First-principles data

When monoclinic MoSe<sub>3</sub> (space group P2<sub>1</sub>/c) is calculated with DFT (PBEsol), the ρ<sub>calc</sub> is 6.294 g/cm^3, the average nearest-neighbor distance is 2.447 Å, the lattice parameter a is 8.626 Å, the b-axis lattice constant is 8.936 Å, the c is 12.47 Å and the conventional-cell β is 133.1 °. We ran r2SCAN meta-GGA on a cubic NdIrSi(110) slab (space group P2<sub>1</sub>3) (terminated by a half layer of Nd over NdIrSi) and found that its Δz of surface Nd (positive away from the slab center) is -0.38 Å. We ran r2SCAN meta-GGA on Ba₂Cu₄USe₆ (space group P2₁/c) and found that its enthalpy of formation is -1.25 eV/atom. We ran r2SCAN meta-GGA on ScNi2RhB (space group P4/mmm) and found that its shear modulus is 37.1 GPa, its elastic modulus (E) is 104 GPa, its Poisson ratio is 0.41, its ρ<sub>calc</sub> is 7.41 g/cm^3 and its bulk modulus (K) is 186 GPa. We ran HSE06 hybrid DFT on the V<sub>Al</sub>-Cl<sub>O</sub> complex in sapphire (Al<sub>2</sub>O<sub>3</sub>) (remark: Cl_O–v_Al can rearrange into a lower defect; v_Al can rearrange into a lower defect) and found that its association energy (energy released on pairing) for E<sub>F</sub> at midgap is 2.93 eV and its association energy (energy released on pairing) for neutral defects is 9.74 eV. We ran r2SCAN+rVV10 on monoclinic InAl<sub>2</sub>Cl<sub>8</sub> (space group C2/m) and found that its V<sub>zz</sub> at the In nucleus is -3.64 ×10²¹ V/m², its asymmetry parameter of the electric field gradient at In is 0.82, its modulus of the indium nuclear quadrupole coupling e²Qq/h is 68.0 MHz, its In NQR frequency ν<sub>NQR</sub> (highest line) is 10.7 MHz, its V<sub>zz</sub> at the Al nucleus is -1.72 ×10²¹ V/m² and its asymmetry parameter of the electric field gradient at Al is 0.18. We ran r2SCAN meta-GGA on cubic Hf<sub>3</sub>Ni (space group Pm-3n) and found that its shortest Hf–Hf distance is 2.66 Å and its shortest Hf–Ni distance is 2.97 Å. We ran r2SCAN+rVV10 shifted to the HSE06 gap on monoclinic C<sub>12</sub>H<sub>13</sub>N<sub>3</sub>O<sub>4</sub> (space group Cc) and found that its threshold energy for direct absorption of 1 per micrometer is 4.04 eV, its calculated E<sub>onset</sub> − E<sub>g</sub> is 0.04 eV, its threshold energy for direct absorption of 10 per micrometer is 4.56 eV, its α at 589 nm (direct transitions only) is 0.00 per μm and its photovoltaic efficiency limit of a 0.5 μm film from direct optical transitions is 0.0 %. We ran r2SCAN+rVV10 on the Ir(111)/Sb<sub>2</sub>O<sub>3</sub>(100) interface (remark: this method failed a lab check: a work of adhesion's change between two substrates) and found that its work of separation W<sub>sep</sub> is 0.860 J/m², its work of adhesion (lesser of the work of separation and twice the metal surface energy) is 0.861 J/m² and its contact angle θ is 135 °. When tetragonal Al<sub>2</sub>TeS<sub>4</sub> (space group I4/m) is calculated with r2SCAN meta-GGA, the root-mean-square displacement of aluminum along the c axis at 298 K is 0.085 Å, the Al RMS displacement ⊥ c at 298 K is 0.112 Å, the root-mean-square displacement of tellurium along the c axis at 298 K is 0.095 Å, the Te RMS displacement ⊥ c at 298 K is 0.115 Å, the root-mean-square displacement of sulfur along the c axis at 298 K is 0.098 Å and the S RMS displacement ⊥ c at 298 K is 0.109 Å. When hexagonal Al<sub>5</sub>C<sub>3</sub>N (space group P6<sub>3</sub>mc) is calculated with r2SCAN meta-GGA, the volume is 11.3 A^3/atom. In experiments on Al5C3N (P63mc), the volume is 11.22 Å³/atom (diffraction). When hexagonal Ni<sub>2</sub>Sn<sub>3</sub> (space group P6<sub>3</sub>/mmc) is calculated with r2SCAN meta-GGA, the enthalpy of formation is -0.17 eV/atom.